Simulation summary

PdSn2 (I41/acd)
functional: DFT (r2SCAN)
remark: metallic, and in good metals electrons carry most of the heat
bulk/shear modulus ratio: 3.03
longitudinal elastic wave velocity (vl): 3.90 km s⁻¹
transverse acoustic velocity: 1.87 km s⁻¹
Debye-averaged speed of sound: 2.10 km s⁻¹
Debye temp.: 224 K
minimum lattice thermal conductivity: 0.54 W/m·K
experiment: Debye temperature 172.2 K (tetragonal, calorimetric, low-temperature heat capacity)

monoclinic Sn3NiLa2 (Cm)
functional: DFT (r2SCAN)
volume-specific absorption cross-section σ_abs/V of a small sphere in H₂O (400–700 nm): 15 μm²/μm³
volume-specific absorption cross-section σ_abs/V of a small sphere in H₂O (700–1350 nm): 5.0 μm²/μm³